| Formula | Symmetry | Case | Functional | Result | observed |
|---|---|---|---|---|---|
| trigonal magnesium antimonide | - | pressure: 4 GPa | DFT (PBEsol) | lowest optical phonon at the zone centre (negative if imaginary) 83.79 cm⁻¹ | - |
| cubic lithium sulfide | - | [111] axis strained uniaxially by -2% | DFT (PBEsol) | lowest optical phonon at the zone centre (negative if imaginary) 337.3 cm⁻¹; mean lattice thermal conductivity at 300 K 13.96 W/(m K); lattice thermal conductivity across the c axis at 300 K 13.67 W/(m K); lattice thermal conductivity along the c axis at 300 K 14.53 W/(m K); mean lattice thermal conductivity at 300 K with a single isotope of each element 14.55 W/(m K) | - |
| WZrS$_{2}$Te$_{2}$ | P$\bar{6}$m2 | - | optB88-vdW | lowest optical phonon at the zone centre (negative if imaginary) 21.80 cm⁻¹ | - |
| ordered Cd$_{0.5}$Hg$_{0.5}$S | P3m1 | pressure: 6 GPa | DFT (PBEsol) | lowest optical phonon at the zone centre (negative if imaginary) 14.64 cm⁻¹ | - |
| ordered Mg$_{0.5}$Zn$_{0.5}$O | P4mm | [001] axis strained uniaxially by +1.5% | DFT (PBEsol) | lowest optical phonon at the zone centre (negative if imaginary) 97.50 cm⁻¹; mean electronic relative permittivity 4.225; long-wavelength refractive index (mean over directions) 2.055; birefringence (extraordinary less ordinary index) -0.023 | - |
| NaZn$_{3}$ | Pm$\bar{3}$m | - | r2SCAN meta-GGA | lowest optical phonon at the zone centre (negative if imaginary) 64.66 cm⁻¹ | - |
| Sc$_{4}$O$_{3}$Se$_{3}$ | P2/m | - | SevenNet-0 (machine-learned potential) | lowest optical phonon at the zone centre (negative if imaginary) -96.13 cm⁻¹ | - |
| A15 Mo$_{3}$Ir | - | - | DFT (PBEsol) | lowest optical phonon at the zone centre (negative if imaginary) 89.10 cm⁻¹ | - |
| alpha-Ti | P63/mmc | - | PET-MAD-S 1.6 (machine-learned potential) | lowest optical phonon at the zone centre (negative if imaginary) 118.2 cm⁻¹ | - |
| Sc$_{2}$GaN$_{3}$ | I4/mmm | - | DFT (PBEsol) | lowest optical phonon at the zone centre (negative if imaginary) 55.04 cm⁻¹ | - |
| In8P3As5 | P2 | - | GFN1-xTB (tight binding) | lowest optical phonon at the zone centre (negative if imaginary) 25.24 cm⁻¹ | - |
| GaP (gallium phosphide) | - | biaxial ε$_{∥}$ = -1.5%, (001) plane | DFT (PBEsol) | lowest optical phonon at the zone centre (negative if imaginary) 363.4 cm⁻¹; mean lattice thermal conductivity at 300 K 112.9 W/(m K); lattice thermal conductivity across the c axis at 300 K 111.2 W/(m K); lattice thermal conductivity along the c axis at 300 K 116.4 W/(m K); mean lattice thermal conductivity at 300 K with a single isotope of each element 127.2 W/(m K) | GaP (F-43m): thermal conductivity 110 W/(m K) (298 K, undoped); unstrained GaP (F-43m): thermal conductivity 75 W/(m K) (300 K), thermal conductivity 100 W/(m K) (300 K) |
| antifluorite sodium selenide | - | pressure: 2 GPa | DFT (PBEsol) | lowest optical phonon at the zone centre (negative if imaginary) 181.4 cm⁻¹; mean lattice thermal conductivity at 300 K 6.615 W/(m K); mean lattice thermal conductivity at 300 K with a single isotope of each element 6.710 W/(m K) | - |
| GeSiC2 | P-4m2 | - | DFT (PBEsol) | lowest optical phonon at the zone centre (negative if imaginary) 282.2 cm⁻¹; mean lattice thermal conductivity at 300 K 221.3 W/(m K); lattice thermal conductivity across the c axis at 300 K 240.2 W/(m K); lattice thermal conductivity along the c axis at 300 K 183.5 W/(m K); mean lattice thermal conductivity at 300 K with a single isotope of each element 340.6 W/(m K) | - |
| Pb$_{2}$SbBr | P4/mmm | - | DFT (PBE) | lowest optical phonon at the zone centre (negative if imaginary) 18.58 cm⁻¹ | - |
| WSnC$_{2}$ | P3m1 | - | PET-OMat-S (machine-learned potential) | lowest optical phonon at the zone centre (negative if imaginary) 73.68 cm⁻¹ | - |
| hcp magnesium | - | (0001) in-plane biaxial strain of +1.5%, no out-of-plane cell relaxation | DFT (PBE) | lowest optical phonon at the zone centre (negative if imaginary) 152.9 cm⁻¹ | - |
| ZnSe (zinc selenide) | - | [001] axis strained uniaxially by -1.6% | DFT (PBEsol) | lowest optical phonon at the zone centre (negative if imaginary) 211.6 cm⁻¹; mean lattice thermal conductivity at 300 K 20.36 W/(m K); lattice thermal conductivity across the c axis at 300 K 20.45 W/(m K); lattice thermal conductivity along the c axis at 300 K 20.17 W/(m K); mean lattice thermal conductivity at 300 K with a single isotope of each element 21.44 W/(m K) | unstrained ZnSe (F-43m): thermal conductivity 18 W/(m K) (polycrystal, CVD), thermal conductivity 19 W/(m K) (300 K) |
| WGeSi | I4mm | - | MACE-MPA-0 (machine-learned potential) | lowest optical phonon at the zone centre (negative if imaginary) 151.1 cm⁻¹ | - |
| TiHfCN | P4/mmm | - | DFT-LDA | lowest optical phonon at the zone centre (negative if imaginary) 231.8 cm⁻¹ | - |
| AlB$_{2}$N$_{2}$P | P3m1 | biaxial ε$_{∥}$ = -0.75%, (0001) plane | DFT (PBEsol) | lowest optical phonon at the zone centre (negative if imaginary) 163.7 cm⁻¹ | - |
| Ta2NbN3 | R32 | +1.2% biaxial strain in the (0001) plane | DFT (PBEsol) | lowest optical phonon at the zone centre (negative if imaginary) 210.6 cm⁻¹ | - |
| AlB2-type TaB2 | P6/mmm | at 3 GPa | DFT (PBE) | lowest optical phonon at the zone centre (negative if imaginary) 402.8 cm⁻¹ | - |
| VWCN | R3m | - | DFT (PBEsol) | lowest optical phonon at the zone centre (negative if imaginary) 192.1 cm⁻¹ | - |
| HfTiGe2 | P4/mmm | - | r2SCAN meta-GGA | lowest optical phonon at the zone centre (negative if imaginary) 91.95 cm⁻¹ | - |
| MoNiAl$_{2}$ | Fm$\bar{3}$m | - | DFT-LDA | lowest optical phonon at the zone centre (negative if imaginary) 185.5 cm⁻¹ | - |
| hcp cadmium | - | pressure: 1 GPa | PBE+D4 | lowest optical phonon at the zone centre (negative if imaginary) 44.25 cm⁻¹ | - |
| hcp Hf | P63/mmc | - | PET-OMat-S (machine-learned potential) | lowest optical phonon at the zone centre (negative if imaginary) 73.18 cm⁻¹ | - |
| TaRuRhTi | P4mm | - | DFT (PBEsol) | lowest optical phonon at the zone centre (negative if imaginary) 103.5 cm⁻¹ | - |
| ordered Hg$_{0.5}$Mg$_{0.5}$S | P3m1 | - | DFT (PBEsol) | lowest optical phonon at the zone centre (negative if imaginary) 44.31 cm⁻¹ | - |
| Ti$_{2}$Pt$_{2}$GeSi | R3m | - | PET-MAD-S 1.6 (machine-learned potential) | lowest optical phonon at the zone centre (negative if imaginary) 82.90 cm⁻¹ | - |
| RuMg | P$\bar{6}$m2 | - | DFT (PBEsol) | lowest optical phonon at the zone centre (negative if imaginary) 156.8 cm⁻¹ | - |